Computed values

We ran DFT (PBEsol) on ScPd4Ga2Al (space group R-3m) and found that its mean atomic volume is 14.9 Å^3/atom.

We ran r²SCAN+rVV10 on C18H6Br2N2O2 (space group P2_1/c) and found that its mean atomic volume is 11.5 Å^3/atom.

When delafossite PdCoO2 (space group R-3m) (+1.6% biaxial strain in the (10-10) plane) is calculated with optB88-vdW, the mean atomic volume is 10.8 Å^3/atom.

When Th2PuN5 (space group C2/c) is calculated with DFT (r2SCAN), the mean atomic volume is 15.3 Å^3/atom.

We ran DFT (r2SCAN) on Sr5InGe2 (space group I4/mcm) and found that its mean atomic volume is 35.3 Å^3/atom.

When CsAu3S2 (space group P-3m1) is calculated with rMS-RPBEl, the mean atomic volume is 37.1 Å^3/atom. Measurements on it find a volume of 28.11 Å³/atom (diffraction).

When NaLi2AsBr6 (space group R3) is calculated with r²SCAN+rVV10, the mean atomic volume is 25.5 Å^3/atom.

We ran r²SCAN+U on Ba2NiPtO6 (space group R-3m) and found that its mean atomic volume is 13.7 Å^3/atom.

We ran PET-MAD-S 1.6+D3(BJ) (machine-learned potential) on Sb2S2Se (space group R-3m) and found that its mean atomic volume is 25.1 Å^3/atom.

When V3MnIr6 (space group P21/m) is calculated with DFT (r2SCAN), the mean atomic volume is 13.8 Å^3/atom.

We ran r²SCAN+rVV10 on BiAsS3 (space group Pmc2_1) and found that its mean atomic volume is 23.7 Å^3/atom.

We ran DFT (PBEsol) on Ge2BiSbSe5 (space group Cm) and found that its mean atomic volume is 25.8 Å^3/atom.